r2SCAN+rVV10 run on UO2Cl2·H2O (P2_1/m) finished: energy above the convex hull = 6 meV atom⁻¹, E_coh per atom = 4.78 eV/atom, crystallographic density D_x = 4.44 g cm⁻³, E_form (SOC) = -2.055 eV/atom; vs experimental value: formation enthalpy -381.8 kcal/mol for UO2Cl2(H2O) (298 K)
r2SCAN run on SrZn2N2 (P-3m1) (remark: without LO-TO splitting) finished: highest phonon wavenumber at q = 0 (without LO–TO splitting) = 472 1/cm
r2SCAN+rVV10 run on TaNb2MoCo2 (Fmm2) finished: mean atomic volume = 15 Å3/atom
r2SCAN run on La4In3Ga (P4/mmm) finished: maximum ρλ over the transport axes = 51.4 ×10⁻¹⁶ Ω m²
r2SCAN run on YCoC (P4_2/mmc) finished: mean atomic volume = 15 Å3/atom
PBEsol run on HfZr3Ag2 (P4mm) finished: formation energy per atom = -0.1 eV/atom
BEEF-vdW run on Ru5Ni (10-10) (R32), 4.0 Å slab finished: work function φ = 4.7 eV
r2SCAN run on Ba3(BO3)2 (R-3c) finished: formation energy per atom = -3.0 eV/atom
r2SCAN run on NiSi3P2 (P1) finished: nickel 3d occupation number per atom = 8.8, barycentre of the filled part of the Ni 3d band referenced to the Fermi energy = -3.11 eV, silicon 3p occupation number per atom = 2.6, barycentre of the filled part of the Si 3p band referenced to the Fermi energy = -4.44 eV, phosphorus 3p occupation number per atom = 3.6, barycentre of the filled part of the P 3p band referenced to the Fermi energy = -4.41 eV
r2SCAN run on Y6GeP2Se3 (C2/m) finished: ⟨V_Bader⟩(Y) = 15.7 Å³, ⟨V_Bader⟩(Ge) = 33.5 Å³, ⟨V_Bader⟩(P) = 31.2 Å³, ⟨V_Bader⟩(Se) = 32.5 Å³
r2SCAN run on phenakite-type Be2GeO4, temperature: 300 finished: lattice thermal conductivity along [001] at 300 K obtained by solving the BTE with r2SCAN force constants = 42.64 W/m·K, lattice heat conductivity over linear thermal expansivity (λ_lat/α) at 300 K with the r2SCAN functional = 10.98 MW/m
r2SCAN+U run on CuMnO3F (C2/m) finished: ⟨V_Bader⟩(Cu) = 7.7 Å³, ⟨V_Bader⟩(Mn) = 6.8 Å³, ⟨V_Bader⟩(O) = 10.8 Å³, ⟨V_Bader⟩(F) = 10.3 Å³
PET-OMat-S (machine-learned potential) run on PtZnF4 (I-4), at the lattice parameters of PdZnF4 (remark: without LO-TO splitting) finished: highest phonon wavenumber at q = 0 (without LO–TO splitting) = 555 1/cm
r2SCAN+U run on Mn2AlO6 (P-31m) finished: reflectivity at 450 nm = 24 %, reflectivity at 550 nm = 22 %, reflectivity at 633 nm = 18 %, reflectivity at 650 nm = 19 %
r2SCAN run on NaCaTmF6 (P3) finished: energy offset between the first and second valence bands = 0.01 eV
r2SCAN run on La2Ag4Zn3 (Fmmm) finished: average net Bader charge per La atom = 1.41 e, average net Bader charge per Ag atom = -0.52 e, average net Bader charge per Zn atom = -0.25 e
r2SCAN run on Na3Ti2VSe6 (C2/m) finished: energy above the convex hull = 0.0 meV atom⁻¹, E_coh per atom = 4.05 eV/atom, crystallographic density D_x = 4.51 g cm⁻³
PBEsol run on K2CeAg2S4 (C2/m), -1.5% [001] uniaxial strain finished: mean atomic volume = 23 Å3/atom
r2SCAN+rVV10 run on Sr5P4 (Cmce) finished: Sr-projected mean phonon frequency = 113 1/cm, P-projected mean phonon frequency = 209 1/cm
r2SCAN run on Li3Ga(BO3)2 (P-1) finished: F_vib(50 K) = 99 meV atom⁻¹, F_vib(100 K) = 98 meV atom⁻¹, F_vib(200 K) = 92 meV atom⁻¹, F_vib(298 K) = 81 meV atom⁻¹, F_vib(600 K) = 16 meV atom⁻¹, F_vib(1000 K) = -121 meV atom⁻¹
r2SCAN run on Mg2Pd4AuSb (R-3m), 121Sb Mössbauer spectrum finished: δ(Sb) relative to InSb = 2.32 mm/s, Sb quadrupole interaction eQV_zz = 1.45 mm/s, EFG V_zz (Sb) = -3.32 ×10²¹ V/m², electric field gradient asymmetry η at the antimony nucleus = 0.00
r2SCAN run on Ca2IrO4 (Cmmm) finished: mean atomic volume = 14 Å3/atom; vs experimental value: Ca2IrO4 (P-62m): volume 11.70 Å³/atom (diffraction)
r2SCAN+rVV10 run on CaYTeSe (R3m) finished: D(E_F) = 0.40 per eV per atom
r2SCAN with HSE06 band edges run on LiSr2(CN2)Br3 (Fd-3m), Br vacancy finished: ZPL energy for hole capture by the 0 charge state = 4.01 eV, structural relaxation energy after a defect of charge 0 captures a hole = 0.97 eV, mean phonon energy of the q → q + 1 hole-capture transition with q = 0 = 31 meV, lower-bound Huang-Rhys factor for capture of a hole by the defect with charge 0 = 31.4, classical barrier height E_b for nonradiative h⁺ capture at q = 0 = 2.38 eV, luminescence band maximum for radiative capture of a hole by the defect with charge 0 = 3.04 eV